When monoclinic Y$_6$AsN$_2$S$_2$ (#12) is calculated with r2SCAN, the energy above the convex hull is 87 meV per atom, the cohesive energy per atom is 5.71 eV atom⁻¹, the density of states at the Fermi energy is 0.38 per eV per atom, the unrenormalized Sommerfeld coefficient γ$_0$ is 9.9 mJ/(mol K²) and the crystal density is 5.17 g/cm^3.
We ran r²SCAN+rVV10 on trigonal LaSr$_2$Se$_3$ (#164) and found that its energy above the convex hull is 34 meV per atom, its cohesive energy per atom is 5.02 eV atom⁻¹, its density of states at the Fermi energy is 0.29 per eV per atom, its unrenormalized Sommerfeld coefficient γ$_0$ is 4.08 mJ/(mol K²) and its crystal density is 5.19 g/cm^3.
We ran r2SCAN on orthorhombic MnTa$_3$B$_7$ (#63) and found that its energy above the convex hull is 56 meV per atom, its cohesive energy per atom is 7.05 eV atom⁻¹, its density of states at the Fermi energy is 0.28 per eV per atom, its unrenormalized Sommerfeld coefficient γ$_0$ is 7.2 mJ/(mol K²), its crystal density is 11.32 g/cm^3 and its energy of formation including the spin-orbit interaction is -0.638 eV atom⁻¹.
When PtWCl6 (C2/m) is calculated with PET-MAD, harmonic, at constant volume, on a structure that the potential relaxed and DFT didn't, the harmonic heat capacity at 298 K by a learned potential is 182.4 J/(mol K).
We ran r2SCAN on orthorhombic PtSn$_3$O$_8$ (#71) and found that its direction-averaged CLTE at 300 K is 2.978 10⁻⁶/K, its Gruneisen gamma at 300 K is 0.758, its Cp (300 K) is 218.3 J/(mol K) and its entropy at 298.15 K is 208.0 J/(mol K).
We ran r2SCAN on tetragonal CuTi$_{10}$Sb$_5$ (#97) and found that its energy above the convex hull is 0.0 meV per atom, its cohesive energy per atom is 4.51 eV atom⁻¹, its density of states at the Fermi energy is 0.66 per eV per atom, its unrenormalized Sommerfeld coefficient γ$_0$ is 25.0 mJ/(mol K²), its crystal density is 6.68 g/cm^3 and its energy of formation including the spin-orbit interaction is -0.545 eV atom⁻¹.
We ran PBEsol+DMFT on a slab model of the (100) surface of Al$_3$V$_2$ (approximately 9 Å thick, {310} in cubic notation, with gallium replacing the outermost aluminum) and found that its γ is 12.790 mJ/(mol K²).
When hexagonal CrPrGe$_3$ (#194) is calculated with r2SCAN, the heat capacity at 50 K and constant volume is 39.5 J/(mol K), the heat capacity at 100 K and constant volume is 83.5 J/(mol K), the heat capacity at 200 K and constant volume is 111.5 J/(mol K), the heat capacity at 298 K and constant volume is 118.5 J/(mol K), the heat capacity at 600 K and constant volume is 123.0 J/(mol K) and the heat capacity at 1000 K and constant volume is 124.0 J/(mol K).
We ran r2SCAN on ZrCrSi (P4/nmm) and found that its energy above the convex hull is 0.0 meV per atom, its cohesive energy per atom is 5.27 eV atom⁻¹, its density of states at the Fermi energy is 0.38 per eV per atom, its unrenormalized Sommerfeld coefficient γ$_0$ is 2.67 mJ/(mol K²) and its crystal density is 5.72 g/cm^3.
We ran r2SCAN on tetragonal Zn$_3$PdZr$_4$ (#123) and found that its energy above the convex hull is 34 meV per atom, its cohesive energy per atom is 4.29 eV atom⁻¹, its density of states at the Fermi energy is 0.49 per eV per atom, its unrenormalized Sommerfeld coefficient γ$_0$ is 9.36 mJ/(mol K²) and its crystal density is 7.54 g/cm^3.
We ran r2SCAN on AlB2-type CaSi$_2$ (#191) and found that its energy above the convex hull is 94 meV per atom, its cohesive energy per atom is 4.14 eV atom⁻¹, its density of states at the Fermi energy is 0.51 per eV per atom, its unrenormalized Sommerfeld coefficient γ$_0$ is 3.60 mJ/(mol K²) and its crystal density is 2.62 g/cm^3. Measurements on CaSi2 (C12, R-3m) find a density of 2.5 g/cm³.
We ran r2SCAN on WC-type VN (P-6m2) and found that its direction-averaged CLTE at 300 K is 4.557 10⁻⁶/K, its Gruneisen gamma at 300 K is 1.512, its Cp (300 K) is 33.04 J/(mol K) and its entropy at 298.15 K is 20.74 J/(mol K). In experiments on VN (Fm-3m), the linear thermal expansion coefficient is 8.1 10⁻⁶/K (293 to 1373 K, porosity 4.5%) and the standard entropy is 37.3 J/(mol K) (298 K). In experiments on VN (rock salt, Fm-3m), the heat capacity is 38 J/(mol K).
We ran r2SCAN on cubic Pd$_4$Cu$_3$LaO$_{12}$ (#204) and found that its energy above the convex hull is 3 meV per atom, its cohesive energy per atom is 4.31 eV atom⁻¹, its density of states at the Fermi energy is 0.26 per eV per atom, its unrenormalized Sommerfeld coefficient γ$_0$ is 12.2 mJ/(mol K²) and its crystal density is 7.35 g/cm^3.
When tetragonal Pd$_2$La$_3$Si$_2$N$_3$ (#139) is calculated with r2SCAN, the energy above the convex hull is 4 meV per atom, the cohesive energy per atom is 5.68 eV atom⁻¹, the density of states at the Fermi energy is 0.39 per eV per atom, the unrenormalized Sommerfeld coefficient γ$_0$ is 9.1 mJ/(mol K²) and the crystal density is 7.04 g/cm^3.
When orthorhombic Bi$_2$O$_3$ (#19) is calculated with a learned potential, harmonic, on a structure that the potential relaxed and DFT didn't, the vibrational zero-point energy calculated with a machine learning force field is 48.0 meV per atom and the MLIP vibrational entropy S$_{vib}$ at 298 K is 153.5 J/(mol K). Experiment gives Bi2O3 (P21/c) a standard entropy of 152 J/(mol K) (298.15 K, evaluated compilation).
We ran r2SCAN on Hf2Fe3Sn (P63/mmc) and found that its energy above the convex hull is 36 meV per atom, its cohesive energy per atom is 5.23 eV atom⁻¹, its density of states at the Fermi energy is 0.50 per eV per atom, its unrenormalized Sommerfeld coefficient γ$_0$ is 7.02 mJ/(mol K²), its crystal density is 11.1 g/cm^3 and its energy of formation including the spin-orbit interaction is -0.232 eV atom⁻¹.